DFT results

According to MS-B86bl, Hf3 S2 Se1 Ta1 Te5 [Pm, #6] (+3% biaxial strain in the (010) plane) has a density of states within about 0.4 eV of the Fermi level of 0.387 states/eV per atom. According to HSE06, a neutral vacancy on the Si sublattice (VSi) in Ca1 Ni3 Si2 [P6/mmm, #191] (36-atom cell) has a density of states within about 0.4 eV of the Fermi level of 0.419 states/eV per atom. According to r²SCAN, C4 Ge2 Nb1 Si5 [P3m1, #156] has a density of states within about 0.4 eV of the Fermi level of 0.273 states/eV per atom. According to HSE06, Sb2 V1 Zr6 [P31m, #157] has a density of states within about 0.4 eV of the Fermi level of 0.633 states/eV per atom. At the r²SCAN level, a neutral N interstitial in Mg2YPd5 [I4/mmm] (32-atom cell) shows a density of states within about 0.4 eV of the Fermi level of 0.290 states/eV per atom. At the WC level, Pd substituting for Si in C54 TiSi2 [Fddd] (1 in 24) shows a density of states within about 0.4 eV of the Fermi level of 0.464 states/eV per atom. According to HSE06, substitutional Sc on the Zr site (ScZr) (3-fold site) in Zr<sub>3</sub>AlC<sub>2</sub> MAX phase (4.17% Sc) has a density of states within about 0.4 eV of the Fermi level of 0.227 states/eV per atom. At the HLE17 level, a neutral S-on-Te antisite (next to 3 Hf) in HfSnS3Te [Cm] (24-atom cell) shows a density of states within about 0.4 eV of the Fermi level of 0.070 states/eV per atom. At the GGA-PBEsol level, Cr2 Rh3 Ru3 Zn4 [Pmmm, #47] shows a density of states within about 0.4 eV of the Fermi level of 0.921 states/eV per atom, a spin polarisation near the Fermi level of 18.70 % and a largest spin moment on one atom of 1.283 μB. At the HSE03 level, Pt3Si [Pnma] shows a density of states within about 0.4 eV of the Fermi level of 0.233 states/eV per atom. According to r²SCAN+SOC, substitutional As on the Ge site (AsGe) in Ge1 Ni7 P2 Sb2 [I4/mmm, #139] (1 in 4) has a density of states within about 0.4 eV of the Fermi level of 0.448 states/eV per atom. According to r²SCAN+rVV10, Co1 Ge2 Pt1 [P2<sub>1</sub>/m, #11] has a density of states within about 0.4 eV of the Fermi level of 0.267 states/eV per atom. According to GGA-PBEsol, C1 Ni3 Ta8 [P422, #89] (on the lattice of Ta8Si3C) has a density of states within about 0.4 eV of the Fermi level of 0.860 states/eV per atom. According to rev-vdW-DF2, Cl substituting for Se (next to 2 Nb and 1 Rh) in RhNbSe2Te2 [Pm] (1 in 8) has a density of states within about 0.4 eV of the Fermi level of 0.337 states/eV per atom. According to optPBE-vdW, Ge1 Nb3 Si2 V3 [P-62m, #189] has a density of states within about 0.4 eV of the Fermi level of 0.774 states/eV per atom, a spin polarisation near the Fermi level of -12.22 % and a largest spin moment on one atom of 0.942 μB. According to HSE06+D3(BJ), a neutral vacancy on the Cu sublattice (VCu) in Ca1 Cu2 O4 Sb2 Se2 [I4/mmm, #139] (44-atom cell) has a density of states within about 0.4 eV of the Fermi level of 0.276 states/eV per atom. At the r²SCAN+D3(BJ) level, Ga4 Sr1 Y1 [F-43m, #216] shows a density of states within about 0.4 eV of the Fermi level of 0.445 states/eV per atom. According to GGA-PBEsol, Fe3 Sn1 [P6<sub>3</sub>/mmc, #194] has a density of states within about 0.4 eV of the Fermi level of 0.763 states/eV per atom, a spin polarisation near the Fermi level of -24.51 % and a largest spin moment on one atom of 2.239 μB. When it is measured, the ordered moment is 2.2 μB (for Fe, saturation magnetisation). At the vdW-DF-cx level, a neutral vacancy on the Ni sublattice (VNi) in Mo1 Ni2 Pt1 [I4/mmm, #139] (32-atom cell) shows a density of states within about 0.4 eV of the Fermi level of 0.871 states/eV per atom. At the SG4 level, substitutional Sr on the Ba site (SrBa) in Ag1 Au4 Ba2 Zn3 [C222, #21] (1 in 6) shows a density of states within about 0.4 eV of the Fermi level of 0.410 states/eV per atom. According to GGA-PBEsol, Cr1 Mn4 Rb1 S8 [Cm, #8] has a density of states within about 0.4 eV of the Fermi level of 0.571 states/eV per atom, a spin polarisation near the Fermi level of -36.73 %, a largest spin moment on one atom of 2.582 μB and an energy of mixing from RbCr5S8 and RbMn5S8 in the C2/m structure of 4.313 meV/atom. At the r²SCAN-L level, Ag (silver) [Fm-3m, #225] (remark: doubtful) shows a density of states within about 0.4 eV of the Fermi level of 0.294 states/eV per atom. According to HISS, Co8 Pt1 Rh2 [C2/m, #12] (remark: doubtful: the run may have ended in a false, metastable or unconverged electronic or spin state) has a density of states within about 0.4 eV of the Fermi level of 0.252 states/eV per atom, a spin polarisation near the Fermi level of -18.08 % and a largest spin moment on one atom of 2.400 μB. According to GGA-PBEsol, substitutional Ti on the Ta site (Ti<sub>Ta</sub>) (next to 5 Si, 2 Ta and 8 V) in Nb1 Si6 Ta3 V6 [Amm2, #38] (1 in 6) has a density of states within about 0.4 eV of the Fermi level of 0.675 states/eV per atom.